r2SCAN+rVV10 gives trigonal CsBaInCl₆ in P-31c a volume of 36 Å³ per atom. PET-MAD-S 1.6+D3(BJ) (machine-learned potential) predicts that monoclinic SnH₂F₂ in C2/c (remark: doubtful: it relaxed to a cell whose proportions differ from the given one's by over 8%) has a volume of 14 Å³ per atom. r2SCAN+rVV10 predicts that La6P2TeSe3 in C2/m has a volume of 29 Å³ per atom. r2SCAN+rVV10 gives tetragonal ordered Mg₀.₅Hg₀.₅Te in I-42d a volume of 34 Å³ per atom. PET-OMAD-S (machine-learned potential) predicts that TaNbSi2P2 in P4mm has a volume of 15 Å³ per atom. r2SCANh gives monoclinic SrCu₁₆Hg₇Ge₈S₃₂ in Cm a volume of 20 Å³ per atom. Measurements on K4ZnBi2 (C2221) find a volume of 40.82 Å³/atom (293 K, diffraction). r2SCAN+rVV10 predicts that orthorhombic K₄ZnBi₂ in C222₁ has a volume of 40 Å³ per atom. PBEsol gives rhombohedral CsAcTeSe in R3m (uniaxially strained by +0.5% along [11-20]) a volume of 41 Å³ per atom. r2SCAN gives trigonal RaBi₂O₆ in P-31m a volume of 18 Å³ per atom. PET-MAD-S 1.6 (machine-learned potential) gives Ti5Ir in C2/m a volume of 16 Å³ per atom. r2SCAN+rVV10 predicts that monoclinic BiInS₂ in P2₁/m has a volume of 28 Å³ per atom. r2SCAN predicts that triclinic Ca₆Al₃Si₈N₁₈ in P1 has a volume of 12 Å³ per atom.